DFT results

## anatase TiO2 (I4_1/amd, No. 141)
r²SCAN shifted to the HSE06 gap results
n⊥c (λ = 589 nm): 2.41
refractive index at 589 nm for light polarized along c: 2.36
experiment: refractive index 2.561 (anatase, at 598 nm, in the basal plane, 298 K), refractive index 2.6 (anatase, at 266 nm, along c, 298 K, bulk)

## Hf2ZrO (Pnna, No. 52)
r2SCAN results
DOS at EF with SOC: 0.42 per eV per atom
cohesive energy per atom with spin-orbit coupling (SOC): 6.59 eV atom⁻¹

## La5RhGa2 (Pbam, No. 55)
r2SCAN results
unscreened Drude plasma frequency ħω_p: 1.95 eV
minimum unscreened ħω_p over polarizations: 1.86 eV
lowest bulk plasmon energy: 11.79 eV
plasmonic figure of merit −ε′/ε″ at 633 nm: 0.15
percentage of solar radiation absorbed by an opaque slab: 41 %
luminous transmittance of a 10 nm thick film: 25 %

## GaRhO3 (Cmc2_1, No. 36)
HSE06 results
theoretical electronic band gap: 3.28 eV

## CaFeO3 (P21/c)
HSE06 results
maximum local moment m_max: 3.85 Bohr magnetons
saturation magnetic polarisation Js: 0.88 T
experiment: ordered moment 3.5 μB (for Fe, the larger of two sites' moments, by neutron diffraction)

## clinopyroxene ZnSiO3 (C2/c, No. 15), holes
r²SCAN + spin-orbit coupling results
S (300 K, doping 1e+18 cm⁻³): 697 μV/K
S (300 K, doping 1e+19 cm⁻³): 499 μV/K
S (300 K, doping 1e+20 cm⁻³): 308 μV/K
S (300 K, doping 1e+21 cm⁻³): 150 μV/K

## Zr3Ni8Al (R3m, No. 160)
r2SCAN results
Zr 4d orbital occupancy per atom: 3.2
DOS-weighted average of E − EF over occupied Zr 4d states: -2.82 eV
Ni 3d orbital occupancy per atom: 8.8
DOS-weighted average of E − EF over occupied Ni 3d states: -2.26 eV
Al 3p orbital occupancy per atom: 2.5
DOS-weighted average of E − EF over occupied Al 3p states: -3.72 eV

## MnCo4Ga5 (P4/mmm, No. 123)
r2SCAN results
mean Bader charge on manganese atoms: 0.28 e
mean Bader charge on cobalt atoms: -0.33 e
mean Bader charge on gallium atoms: 0.21 e

## Gd3ZnAlS7 (P6_3, No. 173), calculated at 300 K
r2SCAN results
frequency below which phonons contribute 50% of κL: 38 1/cm
frequency below which phonons contribute 90% of κL: 88 1/cm

## CaMg2As2 (P-3m1, No. 164), Se atom occupying an As lattice site (Se_{As}), growth conditions most conducive to defect formation
r²SCAN with HSE06 band edges results
formation energy (charge +1, Fermi level at VBM): -0.78 eV
formation energy (charge 0, Fermi level at VBM): 1.10 eV

## NdPO4 (P2_1/c, No. 14)
vdW-DF2 results
a: 6.573 Å
length of lattice vector b: 7.118 Å
length of lattice vector c: 8.317 Å
angle β between lattice vectors a and c: 126.22 °
experiment: b = 6.956 Å (powder X-ray diffraction, on the paper's own axes)

## Al5As2Sb3 (R3m, No. 160), constrained to the Ga5As2Sb3 lattice
PBEsol results
lowest ω_opt(Γ) (< 0 if imaginary): 38.34 1/cm

## BiGaO3 (Cm, No. 8)
HSE06 results
theoretical minimum vertical gap between the valence and conduction bands: 4.08 eV
theoretical SOC-corrected band gap: 3.04 eV
theoretical minimum direct band gap with spin-orbit coupling: 3.75 eV

## La2Sc2Sn2O (I4/mmm), (001) surface, ending in La over Sn
r2SCAN results
work function: 2.15 eV

## ZrSi2-type HfSi2, calculated at 600 K
r2SCAN results
median speed of heat-carrying phonons along the lowest-κ direction: 2.5 km/s
median τph (heat carriers, lowest-κ direction): 19 ps

## BaPdTeO6 (P312, No. 149), O-site vacancy (V_{O})
HSE06 results
ε(2+/+) − Ev: 0.47 eV
Ec − ε(2+/+): 2.85 eV
ε(+/0) − Ev: 2.01 eV
Ec − ε(+/0): 1.30 eV
ε(0/-) − Ev: 2.48 eV
Ec − ε(0/-): 0.84 eV